Formula	Symmetry	System	Functional	Remark	Result	experiment
Sr2PdGa	R3m	-	r²SCAN+rVV10	-	modulus of rigidity 6.6 GPa; modulus of elasticity 18.2 GPa; ν 0.37; D_calc 4.38 g/cm³; incompressibility K 19.3 GPa; universal anisotropic index 2.0	-
TaRh₄Al₅	#123	-	r²SCAN	-	bulk modulus B_0 202 GPa	-
Ba₂Zn₃Si	#69	-	r²SCAN	-	mean atoms-in-molecules (AIM) charge on Ba 1.20 e; mean atoms-in-molecules (AIM) charge on Zn -0.44 e; mean atoms-in-molecules (AIM) charge on Si -1.08 e	-
MgTiIrGa	#216	-	r²SCAN + SOC	The undoped crystal's own electrons and holes change the coefficient by 10 μV/K or more up to 10¹⁸ per cm³ at 900 K, and the second set's often at heavier doping and lower temperature too. Those values hang on the gap, and on giving electrons and holes the same relaxation time. HSE06 gives these bands a gap of 1.49 eV	intrinsic carrier concentration at 600 K 1e+16 cm⁻³; intrinsic carrier concentration at 900 K 9.6e+17 cm⁻³	-
α-dipotassium ditelluride	-	-	r²SCAN+rVV10	without LO-TO splitting	highest-frequency Γ mode without LO–TO splitting 178 1/cm	-
a-In₀.₅₈Zn₀.₄₂O₁.₂₉	-	-	r²SCAN with HSE06's shift	a learned potential made the glass	optical constant n at 633 nm 2.162	-
CsGdS₂	#194	-	r²SCAN+rVV10	-	elastic modulus c11 81.4 GPa; elastic modulus c12 28.3 GPa; elastic modulus c13 26.3 GPa; elastic modulus c33 89.0 GPa; elastic modulus c44 25.7 GPa	-
Cs₃AgHg₂Cl₈	#164	-	r²SCAN+rVV10	-	electron effective mass m* 0.46 mₑ	-
T-YTaO4	I41/a	Y vacancy	r²SCAN with HSE06 band edges	further charges may be stable	E(3+/2+) - E_VBM 0.65 eV; E_CBM - E(3+/2+) 5.41 eV; E(2+/+) - E_VBM 0.70 eV; E_CBM - E(2+/+) 5.35 eV; E(+/0) - E_VBM 0.97 eV; E_CBM - E(+/0) 5.09 eV	-
Sr₃CuTa₂O₉	#12	-	HSE	-	ε_∞ 4.12; refractive index 2.03; optical birefringence 0.028; below-gap reflectance 0.115; electronic contribution to the polarizability 23.5 Å³ per formula unit	-
UCoSiC	P4/nmm	-	r²SCAN	-	enthalpy of formation -0.46 eV per atom	-
La₂MgAl₇	#115	-	r²SCAN	-	La 5d projected DOS at the Fermi level (states/eV per La atom) 0.99; La 4f projected DOS at the Fermi level (states/eV per La atom) 0.20; Al 3p projected DOS at the Fermi level (states/eV per Al atom) 0.29	-
Sc₃PtZn₂	#164	-	r²SCAN	-	elastic modulus c11 184 GPa; elastic modulus c12 74.5 GPa; elastic modulus c13 52.7 GPa; elastic modulus c33 201 GPa; elastic modulus c44 40.4 GPa; elastic modulus c14 22.2 GPa	-
La₃RhO₇	#63	-	r²SCAN	-	modulus of rigidity 54.7 GPa; modulus of elasticity 143 GPa; ν 0.30; D_calc 6.64 g/cm³; incompressibility K 111 GPa; universal anisotropic index 0.62	-
Na₂BaSi₂O₆	#4	-	r²SCAN	-	K/G 2.05; compressional wave velocity 5.35 km s⁻¹; sound velocity v_T (shear mode) 2.91 km s⁻¹; Debye sound velocity v_D 3.25 km s⁻¹; Debye temp. 400 K; κ_min 1.1 W/(m·K)	-
In₂Sn₂O₅	#115	-	r²SCAN+rVV10	-	magnetization M 0.00 μB per atom	-
PtPd₂	#63	uniaxially strained by -4.5% along [001], zero transverse strain	PET-OMat-S (machine-learned potential)	-	lowest zone-center optical phonon frequency (negative if imaginary) 100.5 1/cm	-
Sc₂IrAgGa₄	#38	-	r²SCAN	-	silver electric field gradient (V_zz) 6.28 ×10²¹ V/m²; EFG asymmetry parameter η at the Ag site 0.31	-
LaFe₂PN(100) surface	#63	t_film = 7.5 Å	PBEsol+DMFT	-	largest screened d-shell local moment in the paramagnetic phase 1.043 Bohr magnetons; largest instantaneous d-electron local moment 2.039 Bohr magnetons; quasiparticle mass enhancement 2.044	-
ScAu₆In	#12	-	r²SCAN	-	nearest-neighbour spacing d(Au–Au) 2.89 Å; NN Au–In separation 2.90 Å; NN Sc–Au separation 2.90 Å	-
Sn4SSe3	R-3m	-	HSE	-	V/N 26.5 Å^3/atom	-
Cs₂K₂CdAs₂	#166	-	r²SCAN+rVV10	-	magnitude of the As quadrupole coupling constant 76.1 MHz; highest zero-field quadrupole resonance frequency of the As nuclei 38.1 MHz	-
Ga₃BP₄	#160	uniaxial [0001] strain of +1%	BEEF-vdW	-	V/N 18.8 Å^3/atom	-
stannous sulfide	#36	-	HSE	-	ε_∞ 11.5; refractive index 3.39; optical birefringence 0.148; below-gap reflectance 0.296; electronic contribution to the polarizability 9.16 Å³ per formula unit	SnS (Pnma): electronic permittivity 19 (single crystal, along b, 300 K, oscillator fit to polarised far-infrared reflectivity); SnS (orthorhombic): refractive index 3.6 (single crystal, infrared, extrapolated to zero wavelength, excluding lattice and free-carrier parts, infrared reflection)
RbNaPuBr₆	#163	-	r²SCAN+rVV10	-	distance to the convex hull 27 meV/atom; E_coh 3.35 eV per atom; D_calc 4.12 g/cm³; SOC-corrected formation energy -1.739 eV per atom	-
RuIrGe₂	#26	-	r²SCAN	-	free-carrier plasma energy without interband screening 2.88 eV; lowest unscreened intraband plasma energy over electric-field directions 2.45 eV; lowest plasmon excitation energy 21.43 eV; total solar absorptance of an opaque surface 53 %; T_lum (film thickness 10 nm) 25 %; width of the photon-energy range with hyperbolic dispersion 0.00 eV	-
Ba₇LaRh₃	#160	-	r²SCAN+rVV10	-	lanthanum electric field gradient (V_zz) 2.92 ×10²¹ V/m²; EFG asymmetry parameter η at the La site 0.03; magnitude of the La quadrupole coupling constant 14.5 MHz; highest zero-field quadrupole resonance frequency of the La nuclei 3.11 MHz; rhodium electric field gradient (V_zz) 4.60 ×10²¹ V/m²; EFG asymmetry parameter η at the Rh site 0.11	-
InAl₃Ga₂PAs₅	#8	-	PET-OMat-S (machine-learned potential)	-	bulk modulus B_0 63 GPa	-
Cs3LiMn2Br9	P-3m1	-	r²SCAN	-	Curie temperature 275 K; mean-field critical temperature 470 K; paramagnetic Curie temperature θ_p 470 K	-
BaAuTeF	#129	-	r²SCAN + SOC	The undoped crystal's own electrons and holes change the coefficient by 10 μV/K or more up to 10¹⁸ per cm³ at 900 K, and the second set's often at heavier doping and lower temperature too. Those values hang on the gap, and on giving electrons and holes the same relaxation time. r2SCAN usually makes a gap too narrow. HSE06 gives these bands a gap of 1.33 eV	undoped conductivity σ divided by scattering time τ at 600 K 0.0016 ×10¹⁸ per Ω m s; undoped conductivity σ divided by scattering time τ at 900 K 0.043 ×10¹⁸ per Ω m s	-
Ti₃Si₄C₇	#160	under biaxial strain of +2% in the (10-10) plane	BEEF-vdW	-	V/N 12.0 Å^3/atom	-
Cu₃Ir	#139	-	r²SCAN+rVV10	-	V/N 12.1 Å^3/atom	-